{"formula": "spinel cadmium gallate", "sg": "Fd-3m, cubic", "experiment": "band gap = 3.5 eV (powder, diffuse reflectance)", "xc": "HSE06", "calculated VBM–CBM gap [eV]": 3.40}